Simulation summary

When a random solid solution of CuAlxSc1−xO2 (x = 0.5) in No. 194 is calculated with DFT-r2SCAN, the enthalpy of formation is -2.40 eV/atom.
When ScFeIr in Imma is calculated with DFT-r2SCAN, the Sc 3d partial density of states at the Fermi level per eV per Sc atom is 0.39, the Fe 3d partial density of states at the Fermi level per eV per Fe atom is 0.51 and the Ir 5d partial density of states at the Fermi level per eV per Ir atom is 0.40.
We ran DFT-r2SCAN on hexagonal Co13Rh3 in No. 187 and found that its saturation magnetisation μ_0M_s is 1.73 T and its spin polarisation P(EF) is -57 %.
In the lab, CuCrO2 (R-3m) shows a formation enthalpy of -670.8 kJ/mol (delafossite 3R, powder, 298 K, third-law analysis of literature emf data with measured heat capacity). We ran vdW-DF2 on delafossite cuprous chromite and found that its enthalpy of formation is -1.77 eV/atom.
We ran DFT-HSE06 on monoclinic NdPaC2 in No. 10 and found that its enthalpy of formation is -0.45 eV/atom.
We ran r2SCAN shifted to the HSE06 gap on rhombohedral KRhO2 in No. 166 and found that its RI at 589 nm (polarization ⊥ c) is 2.52 and its index of refraction for c-polarized light (589 nm) is 2.11.
When a film of P6/mmm SrAg5(11-21) on R-3c RhF3(01-12) is calculated with r2SCAN+rVV10 (remark: this method failed a lab check: work of separation), the separation work is 2.31 J m⁻².
We ran DFT-HSE06 on F incorporated on the S sublattice (FS) in orthorhombic AgCd2GaS4 in No. 31 (site multiplicity 4, Wyckoff letter b, coordinates 0.23, 0.67, 0.61) (remark: further charges may be stable) and found that its transition level (-/+) above Ev is 2.18 eV and its transition level (-/+) below Ec is 0.05 eV.